DFT results

CaRu2O6 (space group P-31m) was studied in r2SCAN meta-GGA, where its antiferromagnetic transition temperature equals 294 K, its Weiss temperature θ_W equals -841 K and its spin-wave velocity along the slowest direction equals 11 km s⁻¹.
Within r2SCAN+U, BiMnO5P (space group No. 14) is found to have an antiferromagnetic transition temperature of 7.1 K, a mean-field transition temperature T_MF of 11 K, a Weiss temperature θ_W of -7.7 K, a magnon bandwidth of 1.5 meV, a maximum magnon propagation speed of 0.76 km s⁻¹ and a spin-wave velocity along the slowest direction of 0.28 km s⁻¹.
C4H12Cl2FeO4 (space group No. 14) was studied in r2SCAN+rVV10, where its antiferromagnetic transition temperature equals 4.9 K, its mean-field transition temperature T_MF equals 8.1 K, its Weiss temperature θ_W equals -8.4 K, its magnon bandwidth equals 1.1 meV, its maximum magnon propagation speed equals 0.71 km s⁻¹ and its spin-wave velocity along the slowest direction equals 0.23 km s⁻¹.
Within r2SCAN meta-GGA, Zr2Ta3Fe (space group R-3m) is found to have an antiferromagnetic transition temperature of 303 K, a mean-field transition temperature T_MF of 393 K, a magnon bandwidth of 154 meV and a spin-wave velocity along the slowest direction of 41 km s⁻¹.
Within r2SCAN+U, In2ScFeO6 (space group No. 146) is found to have an antiferromagnetic transition temperature of 4.9 K, a mean-field transition temperature T_MF of 6.4 K, a Weiss temperature θ_W of -9.5 K, a magnon bandwidth of 0.76 meV and a maximum magnon propagation speed of 0.51 km s⁻¹.
LiMnPO4F (space group No. 2) was studied in r2SCAN+U, where its antiferromagnetic transition temperature equals 23 K, its mean-field transition temperature T_MF equals 35 K, its Weiss temperature θ_W equals 0.11 K, its magnon bandwidth equals 7.4 meV, its maximum magnon propagation speed equals 2.0 km s⁻¹ and its spin-wave velocity along the slowest direction equals 0.60 km s⁻¹.
Cs3Tl3VBr8 (space group R-3m) was studied in r2SCAN+U+rVV10, where its antiferromagnetic transition temperature equals 0.97 K, its mean-field transition temperature T_MF equals 1.3 K, its Weiss temperature θ_W equals -1.3 K and its magnon bandwidth equals 0.23 meV.
Mn2Ba2O5 (space group No. 55) was studied in r2SCAN+U, where its antiferromagnetic transition temperature equals 226 K, its mean-field transition temperature T_MF equals 396 K, its Weiss temperature θ_W equals 182 K, its magnon bandwidth equals 88 meV, its maximum magnon propagation speed equals 11 km s⁻¹ and its spin-wave velocity along the slowest direction equals 5.2 km s⁻¹.
Within r2SCAN meta-GGA, Sc5Co6Al (space group Cmmm) is found to have an antiferromagnetic transition temperature of 510 K, a mean-field transition temperature T_MF of 615 K and a Weiss temperature θ_W of 171 K.
Within r2SCAN meta-GGA, AgGeTeO6 (space group No. 15) is found to have an antiferromagnetic transition temperature of 57 K, a mean-field transition temperature T_MF of 98 K, a Weiss temperature θ_W of -73 K, a magnon bandwidth of 63 meV, a maximum magnon propagation speed of 51 km s⁻¹ and a spin-wave velocity along the slowest direction of 16 km s⁻¹.
CoPO4 (space group Pna21) was studied in r2SCAN+U, where its antiferromagnetic transition temperature equals 43 K, its mean-field transition temperature T_MF equals 75 K, its Weiss temperature θ_W equals -98 K, its magnon bandwidth equals 12 meV, its maximum magnon propagation speed equals 4.4 km s⁻¹ and its spin-wave velocity along the slowest direction equals 2.7 km s⁻¹.
Within r2SCAN+U, VPO4 (space group No. 62) is found to have an antiferromagnetic transition temperature of 28 K, a mean-field transition temperature T_MF of 41 K, a Weiss temperature θ_W of 27 K, a magnon bandwidth of 19 meV, a maximum magnon propagation speed of 1.8 km s⁻¹ and a spin-wave velocity along the slowest direction of 1.3 km s⁻¹. Experimentally, VPO4 (Cmcm) has a Néel temperature of 25.5 K (into an incommensurate order, by neutron diffraction, on a powder).
Within r2SCAN meta-GGA, Rh2MnSe4 (space group No. 227) is found to have an antiferromagnetic transition temperature of 230 K, a mean-field transition temperature T_MF of 262 K, a Weiss temperature θ_W of -200 K and a magnon bandwidth of 29 meV.
Within r2SCAN+U, Cr2Ca3Si3O12 (space group No. 230) is found to have an antiferromagnetic transition temperature of 8.5 K, a mean-field transition temperature T_MF of 10 K, a Weiss temperature θ_W of 1.7 K, a magnon bandwidth of 2.9 meV and a maximum magnon propagation speed of 0.58 km s⁻¹.
Gd4BCl5 (space group No. 12) was studied in r2SCAN meta-GGA, where its antiferromagnetic transition temperature equals 135 K, its mean-field transition temperature T_MF equals 243 K, its Weiss temperature θ_W equals 153 K, its magnon bandwidth equals 28 meV and its maximum magnon propagation speed equals 2.8 km s⁻¹.